First-principles data

crystal & space group & case & method & computed smallest direct gap [eV] & experiment \\
\hline
wurtzite CdSe & - & -1% biaxial strain in the (0001) plane & HSE06@PBE & 1.435 & unstrained CdSe (hexagonal, P63mc): band gap 1.74 eV \\
zinc-blende AlAs & F-43m & +3% uniaxial strain along [001] & PBE0 & 3.362 & unstrained AlAs (F-43m): smallest direct gap 3.02 eV \\
wurtzite ZnO & P63mc & +2.25% biaxial strain in the (0001) plane & DFT (PBEsol) & 0.744 & unstrained ZnO (P63mc): band gap 3.4 eV \\
h-BN & - & - & rev-vdW-DF2 & 3.571 & BN (hexagonal (h-BN), P63/mmc): smallest direct gap 6.45 eV (film, doped, 300 K, photocurrent excitation spectroscopy) \\
SrAs2O6 & P-31m & on the lattice of SrSb2O6 & PBE0@PBE & 3.990 & - \\
sphalerite ZnTe & - & at 1.5 GPa & MS2 & 1.734 & ZnTe (F-43m) at ambient pressure: band gap 2.3 eV (300 K) \\
tetragonal SrC2 & - & -2% uniaxial strain along [110] & DFT (PBEsol) & 2.136 & - \\
CaF2 & Fm-3m & - & HSE06@PBE & 9.790 & smallest direct gap 12.1 eV (far-UV reflectance) \\